DFT results

[r²SCAN] hexagonal Sc6MnP2 in P-62m, no. 189: net spin moment = 0.17 Bohr magnetons per atom
[r2SCAN+U] monoclinic La3Ti3O8Se2 in P21/m, no. 11: net spin moment = 0.00 Bohr magnetons per atom
[r²SCAN] monoclinic K3Gd(BH4)6 in P21/c, no. 14: net spin moment = 0.21 Bohr magnetons per atom
[r²SCAN] orthorhombic V2MnSi6 in C222, no. 21 (remark: the magnetic order is undecided): net spin moment = 0.11 Bohr magnetons per atom
[RPBE] CdI2-type vanadium(II) chloride in P-3m1, no. 164 (remark: it relaxed far from the starting structure; in its own antiferromagnetic order): net spin moment = 0.00 Bohr magnetons per atom
[WC] tetragonal WIr2Co in I4/mmm, no. 139, up-down-up-down spin configuration: net spin moment = 0.00 Bohr magnetons per atom
[HSE06] monoclinic K6NaGeVO8 in P21, no. 4: net spin moment = 0.00 Bohr magnetons per atom
[r²SCAN] ZnMnCr4S8 in F-43m: net spin moment = 0.50 Bohr magnetons per atom
[r2SCANh] spinel sodium tungstate: net spin moment = 0.00 Bohr magnetons per atom
[revPBE] orthorhombic La4FeSb2S10 in Pbcm, no. 57: net spin moment = 0.24 Bohr magnetons per atom
[r2SCAN+rVV10] cubic (NH4)2NbCl6 in Fm-3m, no. 225: net spin moment = 0.06 Bohr magnetons per atom
[rev-vdW-DF2] monoclinic CrPt3Te8 in C2/m, no. 12: net spin moment = 0.23 Bohr magnetons per atom
[HSE06] L10 NiFe in P4/mmm, no. 123, uniaxial strain ε = -1.5% along [100]: net spin moment = 2.06 Bohr magnetons per atom [observed: unstrained Fe0.5Ni0.5 (alloy, Fm-3m): saturation moment per atom = 1.69 μB (experimental value quoted from Swartzendruber et al.)]
[r2SCAN+D4] monoclinic C4H12Br4CuN2 in C2/c, no. 15, at a pressure of 9 GPa: net spin moment = 0.04 Bohr magnetons per atom
[r2SCAN+rVV10] hexagonal Y6RuBi2 in P-62m, no. 189: net spin moment = 0.31 Bohr magnetons per atom
[r²SCAN] InCr3Te3 in P63/m: net spin moment = 0.00 Bohr magnetons per atom
[r²SCAN] tetragonal Sr2MnNi3As4 in P-4m2, no. 115: net spin moment = 0.39 Bohr magnetons per atom
[r²SCAN] monoclinic Sc3MgO in Cm, no. 8: net spin moment = 0.15 Bohr magnetons per atom
[rev-vdW-DF2] tetragonal LiBeAs in P4/nmm, no. 129: net spin moment = 0.00 Bohr magnetons per atom
[r²SCAN] cubic Co10GaB3 in Fm-3m, no. 225: net spin moment = 0.91 Bohr magnetons per atom
[r²SCAN] KOsO4 in I41/a: net spin moment = 0.00 Bohr magnetons per atom
[r2SCANh] Mn2BO4 in Pnma: net spin moment = 0.00 Bohr magnetons per atom
[r²SCAN] monoclinic Mn2VTe4 in C2/m, no. 12: net spin moment = 1.57 Bohr magnetons per atom
[r2SCANh] Au(NO2)(NO3)4 in P21/c: net spin moment = 0.00 Bohr magnetons per atom
[HSE06] monoclinic RbFeSe2 in C2/c, no. 15, -0.8% isotropic strain within the (010) plane: net spin moment = 0.00 Bohr magnetons per atom
[r2SCAN+rVV10] tetragonal Ra2PuS6 in P42/nmc, no. 137: net spin moment = 0.00 Bohr magnetons per atom
[r²SCAN] trigonal CeZnGeH in P3m1, no. 156: net spin moment = 0.00 Bohr magnetons per atom
[PBEsol] tetragonal Sc2CrNi9 in P4/mmm, no. 123, uniaxial ε_[001] = +1.5%, ε⊥ = 0: net spin moment = 0.07 Bohr magnetons per atom
[r²SCAN] trigonal NaCoIO6 in P312, no. 149: net spin moment = 0.11 Bohr magnetons per atom
[r²SCAN] orthorhombic Na4GaVN4 in P21212, no. 18: net spin moment = 0.00 Bohr magnetons per atom
[r2SCAN+rVV10] triclinic Ag2OF3 in P-1, no. 2: net spin moment = 0.00 Bohr magnetons per atom
[PBEsol] NbVFe in Imma, +2.4% biaxial strain in the (010) plane: net spin moment = 0.28 Bohr magnetons per atom